Simulation summary

r2SCAN+rVV10 with HSE06 band edges predicts that a BaSrTi2O6(100) (I4mm) [perovskite (110)]/YFeO3(001) (Pnma) heterostructure has a barrier height for holes going from the film to the substrate of -0.68 eV and a barrier height for electrons going from the substrate to the film of -1.00 eV.

r²SCAN predicts that K2CdGe2O6 (C222_1, orthorhombic) has an electron density-of-states effective mass of 0.43 mₑ, a conduction band effective density of states N_c at room temperature of 7e+18 cm^-3, a ΔE to next CB of 1.26 eV, an effective mass of holes of 3.3 mₑ, a valence band DOS mass of 3.2 mₑ and a hole effective density of states (Nv) at room temperature of 1.4e+20 cm^-3.

r²SCAN predicts that Si-wadeite (K2Si4O9) (at 600 K) has a median phonon mean free path for heat conduction of 2.5 nm, a median group velocity v_g of the heat carriers of 3.3 km/s and a κ-weighted median phonon relaxation time of 1.1 ps.

r2SCAN+rVV10 gives Si2Sb3 (P-6m2, hexagonal) a total magnetic moment per atom of 0.00 Bohr magnetons per atom.

r²SCAN gives silicon-site zinc (Zn_{Si}) (site 3 of 3) in Y2Ir3Si5 (C2/c, monoclinic) (1 in 20) a density of states within about 0.4 eV of the Fermi energy of 0.300 states/eV per atom.

r²SCAN predicts that Sr2RhTeO6 (C2/m, monoclinic) has an electron density-of-states effective mass of 12 mₑ, a conduction band effective density of states N_c at room temperature of 1e+21 cm^-3, an energy separation to the next conduction band of the same spin of 1.04 eV, an effective mass of holes of 4.1 mₑ, a valence band DOS mass of 3.9 mₑ and a hole effective density of states (Nv) at room temperature of 2e+20 cm^-3.

r²SCAN gives VMn4Al3 (P4/mmm, tetragonal) a CIELAB lightness L* of 75, a CIELAB a* of 2, a CIELAB b* of -1 and a chroma C* of 3.

r²SCAN gives AgZnGa2 (C2/c) a stiffness coefficient c11 of 114 GPa, a stiffness coefficient c12 of 61.1 GPa, a stiffness coefficient c13 of 64.9 GPa, a stiffness coefficient c22 of 61.9 GPa, a stiffness coefficient c23 of 63.5 GPa and a stiffness coefficient c33 of 141 GPa.

r2SCAN+rVV10 predicts that In2I2Br (P1, triclinic) has a calculated smallest direct gap of 1.59 eV and a calculated E_g (with SOC) of 1.48 eV.

r2SCAN+rVV10 gives the 121Sb Mössbauer spectrum of Cs2KSb (P63/mmc) a Sb isomer shift δ (vs. InSb) of 0.85 mm/s, an e²qQ for Sb of -0.28 mm/s, a zz component of the Sb electric-field-gradient tensor in its principal axis system of 0.65 ×10²¹ V/m² and a (V_xx − V_yy)/V_zz at the Sb site of 0.00.

r2SCAN+U+rVV10 predicts that TlCu(SO4)(OH) (P2_1/m, monoclinic) has a zz component of the H electric-field-gradient tensor in its principal axis system of 3.96 ×10²¹ V/m², a (V_xx − V_yy)/V_zz at the H site of 0.02, a size of the H NMR quadrupolar coupling C_Q of 0.274 MHz, a max. NQR freq. (H) of 0.207 MHz, a zz component of the S electric-field-gradient tensor in its principal axis system of 3.44 ×10²¹ V/m² and a (V_xx − V_yy)/V_zz at the S site of 0.24.

r²SCAN gives a (10-10)-oriented surface of Ir (P6_3/mmc, hexagonal) (outermost layer Ir, subsurface 2 Ir) a work function Φ of 5.45 eV. Experiment gives Ir (fcc (A1), Fm-3m) a work function of 5.4 eV.

r2SCAN+rVV10 with HSE06 band edges gives a WC(10-11) (P-6m2)/In6S7(001) (P2_1/m) Schottky contact (remark: this method failed a lab check: a barrier's change between two metals on one substrate) a Schottky barrier to the conduction band of 0.108 eV and a Schottky barrier to the valence band of 0.597 eV.

a dielectric-dependent hybrid + SOC gives K0.5Na0.5Ta0.5Sb0.5O3/LaAl0.5Y0.5O3 on K0.5Na0.5Ta0.5Sb0.5O3(001) a barrier height for holes going from the first layer to the second layer of -0.544 eV, a calculated bandgap of the first layer of 5.494 eV and a calculated bandgap of the second layer of 6.825 eV.

r²SCAN predicts that ordered Sn0.25Ge0.25Si0.5 (I-42d, tetragonal) (at 600 K) has an intragranular κ_lat along the a axis (grain size 100 nm) of 9.8 W/(m·K), a b-axis κ_ph within one 100 nm crystallite of 9.8 W/(m·K) and a lattice thermal conductivity along the c axis within a single 100 nm grain of 8.5 W/(m·K).

MS2 gives PbSb3 (R-3m, rhombohedral) a volume per atom of 30.1 A^3/atom.

HSE gives AgIrS2 (P2/c, monoclinic) a calculated smallest direct gap of 1.76 eV, a calculated E_g (with SOC) of 1.64 eV and a calculated minimum direct band gap with spin-orbit coupling of 1.77 eV.

r2SCAN+U and HSE06 predicts that BaCoTeO6 (C2, monoclinic) (remark: signs depend on the cell's orientation) has a piezoelectric coefficient e34 of 0.02 C/m² and a piezoelectric coefficient e36 of 0.02 C/m².

r2SCAN+D3(BJ)-ATM+SOC gives Pt2Cu5Ag (I4/mmm) a density of states within about 0.4 eV of the Fermi energy of 0.400 states/eV per atom.

HSE06 + SOC predicts that n-type carriers in In2TiO5 (Pnma, orthorhombic) has a maximum power factor divided by relaxation time at room temperature of 2.3 ×10¹⁰ W/(m K² s), a maximum power factor divided by relaxation time at 600 K of 6.6 ×10¹⁰ W/(m K² s) and a maximum power factor divided by relaxation time at 900 K of 12 ×10¹⁰ W/(m K² s).

r²SCAN gives a (210)-oriented surface of Fe3Si (Pm-3n, cubic) a surface energy of 2.22 J/m2.

r²SCAN gives W2ReB2C2 (P6_3mc, hexagonal) a TD-DFT reflectivity R at λ = 58.4 nm of 44.9 %, a TD-DFT reflectivity R at λ = 30.4 nm of 0.63 %, a TDDFT absorption depth at 58.4 nm of 5.0 nm and a TDDFT absorption depth at 30.4 nm of 22.1 nm.

r2SCAN+rVV10 gives KLiO (I4/mmm, tetragonal) a shear modulus μ of 9 GPa and a modulus of elasticity of 26 GPa.

r2SCAN+rVV10 predicts that a (100)-oriented surface of BaSn2O2(OH)2 (P2_1/m, monoclinic) (outermost layer O, subsurface H) has a direction-averaged surface stress (tensile positive) of 0.0 N/m.

SCAN gives TlBiS2 (R3m, rhombohedral) a formation energy from the elements of -0.41 eV atom⁻¹.

r2SCAN+rVV10 predicts that GaAlCl4 (Pnna) has a n(Ga 4s) per atom summed over filled states of 2.0, a Ga 4s-band center vs. VBM (occupied states) of -2.05 eV, a n(Ga 4p) per atom summed over filled states of 0.7, a n(Al 3p) per atom summed over filled states of 1.5, a n(Cl 3p) per atom summed over filled states of 5.4 and a Cl 3p-band center vs. VBM (occupied states) of -2.24 eV.

r²SCAN predicts that BaBe2(BO3)2 (Fddd, orthorhombic) has a volume per atom of 10.9 A^3/atom. When BaBe2(BO3)2 (Fddd) is measured, the volume is 10.89 Å³/atom (diffraction).

r²SCAN predicts that Y2VO4(AsO4) (I-4m2, tetragonal) (at 300 K) has an intragranular κ_lat along the a axis (grain size 100 nm) of 5.6 W/(m·K), a b-axis κ_ph within one 100 nm crystallite of 5.6 W/(m·K) and a lattice thermal conductivity along the c axis within a single 100 nm grain of 8.2 W/(m·K).

SevenNet-0 (machine-learned potential) predicts that TlNO3 (R3m, rhombohedral) (remark: without LO-TO splitting) has a maximum zone-center phonon frequency (no LO-TO splitting) of 1279 cm-1.

rVV10 gives SbInSe2Te (Cm, monoclinic) a lowest optical-branch frequency at the BZ center (negative for an imaginary mode) of 42.10 cm-1.

r²SCAN gives Co6IrPt (P-6m2) a real part of the dielectric function at 633 nm of -7.0 and an ε_2 at 633 nm of 40.

r2SCAN+rVV10 and r2SCAN predicts that TeSe2 (C2, monoclinic) has a stiffness coefficient c46 of -11.9 GPa.